Ta2AlC MAX phase (space group P63/mmc) by r2SCAN+DMFT at 600 K with a fixed double counting, paramagnetic → DMFT spectral gap in the paramagnetic state 0.0 eV, mass renormalisation factor within DMFT 1.05, γ_DMFT per f.u. 3.0 mJ/(mol K²), largest instantaneous local magnetic moment along one axis from DMFT 1.65 Bohr magnetons, largest long-time local moment (z component, paramagnetic DMFT) 0.04 Bohr magnetons [measured: band gap = 0 eV (211 MAX phase, a metal, no gap), Sommerfeld coefficient = 7.08 mJ/(mol K²) (211 MAX phase, low-temperature heat capacity)]
YCoGe (yttrium cobalt germanide) (space group No. 62), double counting: fixed, kelvin: 600 by r2SCAN+DMFT at 600 K with a fixed double counting, paramagnetic → DMFT spectral gap in the paramagnetic state 0.0 eV, mass renormalisation factor within DMFT 1.38, γ_DMFT per f.u. 6.5 mJ/(mol K²), largest long-time local moment (z component, paramagnetic DMFT) 0.26 Bohr magnetons, largest instantaneous local magnetic moment along one axis from DMFT 1.45 Bohr magnetons [measured: YCoGe (Pnma): band gap = 0 eV (a metal, no gap), Sommerfeld coefficient = 6.6 mJ/(mol K²) (below 10 K, from the specific heat, on a single crystal)]
L10 NiPt by PBEsol+DMFT at 600 K with a fixed double counting, paramagnetic → DMFT spectral gap in the paramagnetic state 0.0 eV, mass renormalisation factor within DMFT 1.55, γ_DMFT per f.u. 13.7 mJ/(mol K²), largest instantaneous local magnetic moment along one axis from DMFT 1.07 Bohr magnetons, largest long-time local moment (z component, paramagnetic DMFT) 0.31 Bohr magnetons [measured: Pt0.5Ni0.5 (alloy, disordered fcc, Fm-3m): band gap = 0 eV (a metal, no gap), Sommerfeld coefficient = 12.81 mJ/(mol K²) (polycrystal, disordered, low-temperature specific heat)]
Mo (space group Im-3m) by PBEsol+DMFT at 600 K with a fixed double counting, paramagnetic → DMFT spectral gap in the paramagnetic state 0.0 eV, mass renormalisation factor within DMFT 1.10, γ_DMFT per f.u. 1.5 mJ/(mol K²), DMFT local moment μ_loc (instantaneous) 1.746 Bohr magnetons, long-time μ_loc (DMFT) 0.05 Bohr magnetons [measured: band gap = 0 eV (a metal, no gap), Sommerfeld coefficient = 1.83 mJ/(mol K²)]
CuAl2-type dimanganese boride by PBEsol+DMFT at 600 K with a fixed double counting, paramagnetic → DMFT spectral gap in the paramagnetic state 0.0 eV, mass renormalisation factor within DMFT 1.75, γ_DMFT per f.u. 10.3 mJ/(mol K²), largest instantaneous local magnetic moment along one axis from DMFT 2.10 Bohr magnetons, long-time μ_loc (DMFT) 0.61 Bohr magnetons [measured: Mn2B (phase not stated): band gap = 0 eV (a metal, no gap), Sommerfeld coefficient = 13.761 mJ/(mol K²)]
Fe2CuGe2 (space group Pmma) by PBEsol+DMFT at 600 K with a fixed double counting, paramagnetic → DMFT spectral gap in the paramagnetic state 0.0 eV, mass renormalisation factor within DMFT 2.14, γ_DMFT per f.u. 25.5 mJ/(mol K²), largest instantaneous local magnetic moment along one axis from DMFT 1.98 Bohr magnetons, largest long-time local moment (z component, paramagnetic DMFT) 1.03 Bohr magnetons [measured: band gap = 0 eV (a metal, no gap), Sommerfeld coefficient = 25.2 mJ/(mol K²) (at a low temperature, from the heat capacity, on a polycrystal)]
titanium silicocarbide (space group No. 194) by PBEsol+DMFT at 600 K with a fixed double counting, paramagnetic → DMFT spectral gap in the paramagnetic state 0.0 eV, mass renormalisation factor within DMFT 1.11, γ_DMFT per f.u. 6.7 mJ/(mol K²), largest instantaneous local magnetic moment along one axis from DMFT 1.55 Bohr magnetons, largest long-time local moment (z component, paramagnetic DMFT) 0.09 Bohr magnetons [measured: band gap = 0 eV (a metal, no gap), Sommerfeld coefficient = 5.208 mJ/(mol K²) (from 2 to 10 K, by low-temperature calorimetry)]
LaNi2P2 (lanthanum nickel phosphide) (space group No. 139) by PBEsol+DMFT at 600 K with a fixed double counting, paramagnetic → DMFT spectral gap in the paramagnetic state 0.0 eV, mass renormalisation factor within DMFT 1.17, γ_DMFT per f.u. 8.1 mJ/(mol K²), largest instantaneous local magnetic moment along one axis from DMFT 1.00 Bohr magnetons, largest long-time local moment (z component, paramagnetic DMFT) 0.10 Bohr magnetons [measured: band gap = 0 eV (a metal, no gap), Sommerfeld coefficient = 7.4 mJ/(mol K²) (at low temperatures, from the heat capacity, on a polycrystal)]
cubic titanium dihydride by PBEsol+DMFT at 600 K with a fixed double counting, paramagnetic → DMFT spectral gap in the paramagnetic state 0.0 eV, mass renormalisation factor within DMFT 1.21, γ_DMFT per f.u. 6.3 mJ/(mol K²), largest instantaneous local magnetic moment along one axis from DMFT 1.65 Bohr magnetons, largest long-time local moment (z component, paramagnetic DMFT) 0.17 Bohr magnetons [measured: band gap = 0 eV (metallic, no gap); TiH2 (phase not stated): Sommerfeld coefficient = 4.5 mJ/(mol K²)]
YFe2Ge2 (yttrium iron germanide) (space group No. 139), double counting: fixed, bands: pbesol, kelvin: 600 by PBEsol+DMFT at 600 K with a fixed double counting, paramagnetic → DMFT spectral gap in the paramagnetic state 0.0 eV, mass renormalisation factor within DMFT 1.87, γ_DMFT per f.u. 24.5 mJ/(mol K²), largest long-time local moment (z component, paramagnetic DMFT) 0.78 Bohr magnetons, largest instantaneous local magnetic moment along one axis from DMFT 1.89 Bohr magnetons [measured: YFe2Ge2 (ThCr2Si2 type, I4/mmm): band gap = 0 eV (a metal, no gap), Sommerfeld coefficient = 100 mJ/(mol K²) (heat capacity)]
gamma′-Ni3Ga by PBEsol+DMFT at 600 K with a fixed double counting, paramagnetic → DMFT spectral gap in the paramagnetic state 0.0 eV, mass renormalisation factor within DMFT 1.68, γ_DMFT per f.u. 22.6 mJ/(mol K²), largest instantaneous local magnetic moment along one axis from DMFT 1.01 Bohr magnetons, largest long-time local moment (z component, paramagnetic DMFT) 0.16 Bohr magnetons [measured: band gap = 0 eV (Cu3Au type, a metal, no gap), Sommerfeld coefficient = 24 mJ/(mol K²) (Cu3Au type)]
chromium germanium carbide MAX phase, double counting: fixed, bands: pbesol, kelvin: 600 by PBEsol+DMFT at 600 K with a fixed double counting, paramagnetic → DMFT spectral gap in the paramagnetic state 0.0 eV, mass renormalisation factor within DMFT 1.79, γ_DMFT per f.u. 17.4 mJ/(mol K²), largest long-time local moment (z component, paramagnetic DMFT) 0.74 Bohr magnetons, largest instantaneous local magnetic moment along one axis from DMFT 2.10 Bohr magnetons [measured: Cr2GeC (Cr2AlC type, P63/mmc): band gap = 0 eV (a metal, no gap), Sommerfeld coefficient = 25 mJ/(mol K²) (specific heat)]
Ti4MnBi2 (space group I4/mcm), u: 7.0, double counting: fixed, bands: r2scan, kelvin: 600 by r2SCAN+DMFT at 600 K with U = 7 eV and a fixed double counting, paramagnetic → DMFT spectral gap in the paramagnetic state 0.0 eV, mass renormalisation factor within DMFT 1.49, γ_DMFT per f.u. 29.8 mJ/(mol K²), largest long-time local moment (z component, paramagnetic DMFT) 0.43 Bohr magnetons, largest instantaneous local magnetic moment along one axis from DMFT 2.08 Bohr magnetons [measured: Ti4MnBi2 (I4/mcm): band gap = 0 eV (a metal, no gap), Sommerfeld coefficient = 56.98 mJ/(mol K²) (above the magnetic order at 1.9 K, from 10 to 18 K, from the heat capacity, on a single crystal)]
LaFe4Sb12 (lanthanum iron antimonide) (space group No. 204) by r2SCAN+DMFT at 600 K with a fixed double counting, paramagnetic → DMFT spectral gap in the paramagnetic state 0.0 eV, mass renormalisation factor within DMFT 1.46, γ_DMFT per f.u. 43.0 mJ/(mol K²), DMFT local moment μ_loc (instantaneous) 1.651 Bohr magnetons, long-time μ_loc (DMFT) 0.35 Bohr magnetons [measured: band gap = 0 eV (a metal, no gap), Sommerfeld coefficient = 122.1 mJ/(mol K²) (at low temperatures, by thermal-relaxation calorimetry, on a polycrystal)]
V2GeC (space group No. 194) by r2SCAN+DMFT at 600 K with a fixed double counting, paramagnetic → DMFT spectral gap in the paramagnetic state 0.0 eV, mass renormalisation factor within DMFT 1.19, γ_DMFT per f.u. 7.3 mJ/(mol K²), largest instantaneous local magnetic moment along one axis from DMFT 1.77 Bohr magnetons, largest long-time local moment (z component, paramagnetic DMFT) 0.13 Bohr magnetons [measured: band gap = 0 eV (MAX phase, a metal, no gap), Sommerfeld coefficient = 19 mJ/(mol K²) (MAX phase, low-temperature heat capacity)]
Ti2Ni-type Hf2Rh by PBEsol+DMFT at 600 K with a fixed double counting, paramagnetic → DMFT spectral gap in the paramagnetic state 0.0 eV, mass renormalisation factor within DMFT 1.01, γ_DMFT per f.u. 6.7 mJ/(mol K²), largest instantaneous local magnetic moment along one axis from DMFT 1.24 Bohr magnetons, largest long-time local moment (z component, paramagnetic DMFT) 0.02 Bohr magnetons [measured: band gap = 0 eV (Ti2Ni type, a metal, no gap), Sommerfeld coefficient = 8.16 mJ/(mol K²) (Ti2Ni type, as-cast, low-temperature specific heat)]
V2AlC MAX phase (space group P63/mmc) by r2SCAN+DMFT at 600 K with a fixed double counting, paramagnetic → DMFT spectral gap in the paramagnetic state 0.0 eV, mass renormalisation factor within DMFT 1.21, γ_DMFT per f.u. 7.0 mJ/(mol K²), largest instantaneous local magnetic moment along one axis from DMFT 1.77 Bohr magnetons, largest long-time local moment (z component, paramagnetic DMFT) 0.09 Bohr magnetons [measured: band gap = 0 eV (MAX phase, a metal, no gap), Sommerfeld coefficient = 9.08 mJ/(mol K²) (MAX phase, low-temperature heat capacity)]
nickel monosilicide (space group No. 59) by PBEsol+DMFT at 600 K with a fixed double counting, paramagnetic → DMFT spectral gap in the paramagnetic state 0.0 eV, mass renormalisation factor within DMFT 1.14, γ_DMFT per f.u. 1.4 mJ/(mol K²), largest instantaneous local magnetic moment along one axis from DMFT 0.97 Bohr magnetons, largest long-time local moment (z component, paramagnetic DMFT) 0.00 Bohr magnetons [measured: NiSi (Pnma): band gap = 0 eV (metallic, no gap), Sommerfeld coefficient = 1.73 mJ/(mol K²)]
ThCr2Si2-type SrCo2P2, double counting: fixed, bands: pbesol, kelvin: 600 by PBEsol+DMFT at 600 K with a fixed double counting, paramagnetic → DMFT spectral gap in the paramagnetic state 0.0 eV, mass renormalisation factor within DMFT 1.43, γ_DMFT per f.u. 21.4 mJ/(mol K²), largest long-time local moment (z component, paramagnetic DMFT) 0.28 Bohr magnetons, largest instantaneous local magnetic moment along one axis from DMFT 1.40 Bohr magnetons [measured: SrCo2P2 (I4/mmm): Sommerfeld coefficient = 40 mJ/(mol K²) (roughly, from the specific heat)]
ditungsten boride (space group No. 140) by PBEsol+DMFT at 600 K with a fixed double counting, paramagnetic → DMFT spectral gap in the paramagnetic state 0.0 eV, mass renormalisation factor within DMFT 1.08, γ_DMFT per f.u. 4.5 mJ/(mol K²), DMFT local moment μ_loc (instantaneous) 1.701 Bohr magnetons, long-time μ_loc (DMFT) 0.05 Bohr magnetons [measured: band gap = 0 eV (a metal, no gap), Sommerfeld coefficient = 5.19 mJ/(mol K²)]
spinel LiTi2O4 (space group No. 227), double counting: fixed, bands: r2scan, kelvin: 600 by r2SCAN+DMFT at 600 K with a fixed double counting, paramagnetic → DMFT spectral gap in the paramagnetic state 0.0 eV, mass renormalisation factor within DMFT 1.41, γ_DMFT per f.u. 11.7 mJ/(mol K²), largest long-time local moment (z component, paramagnetic DMFT) 0.18 Bohr magnetons, largest instantaneous local magnetic moment along one axis from DMFT 1.26 Bohr magnetons [measured: LiTi2O4 (Fd-3m): Sommerfeld coefficient = 19.18 mJ/(mol K²) (from 8 to 20 K, from the heat capacity, on a polycrystal)]
β-Mn-type Mo3Al2C by r2SCAN+DMFT at 600 K with a fixed double counting, paramagnetic → DMFT spectral gap in the paramagnetic state 0.0 eV, mass renormalisation factor within DMFT 1.14, γ_DMFT per f.u. 7.4 mJ/(mol K²), DMFT local moment μ_loc (instantaneous) 1.74 Bohr magnetons, long-time μ_loc (DMFT) 0.13 Bohr magnetons [measured: band gap = 0 eV (β-Mn type, a metal, no gap), Sommerfeld coefficient = 18 mJ/(mol K²) (β-Mn type, polycrystal, specific heat)]
dicobalt boride (space group No. 140), double counting: fixed, bands: pbesol, kelvin: 600 by PBEsol+DMFT at 600 K with a fixed double counting, paramagnetic → DMFT spectral gap in the paramagnetic state 0.0 eV, mass renormalisation factor within DMFT 1.79, γ_DMFT per f.u. 32.9 mJ/(mol K²), largest long-time local moment (z component, paramagnetic DMFT) 0.46 Bohr magnetons, largest instantaneous local magnetic moment along one axis from DMFT 1.49 Bohr magnetons [measured: Co2B (I4/mcm): band gap = 0 eV (a metal, no gap), Sommerfeld coefficient = 13.401 mJ/(mol K²)]
cobalt diselenide (space group No. 164), double counting: fixed, bands: r2scan, kelvin: 600 by r2SCAN+DMFT at 600 K with a fixed double counting, paramagnetic → DMFT spectral gap in the paramagnetic state 0.0 eV, mass renormalisation factor within DMFT 1.12, γ_DMFT per f.u. 4.1 mJ/(mol K²), largest long-time local moment (z component, paramagnetic DMFT) 0.07 Bohr magnetons, largest instantaneous local magnetic moment along one axis from DMFT 1.32 Bohr magnetons [measured: CoSe2 (phase not stated): band gap = 0 eV (a metal, no gap), Sommerfeld coefficient = 11.01 mJ/(mol K²) (polycrystal)]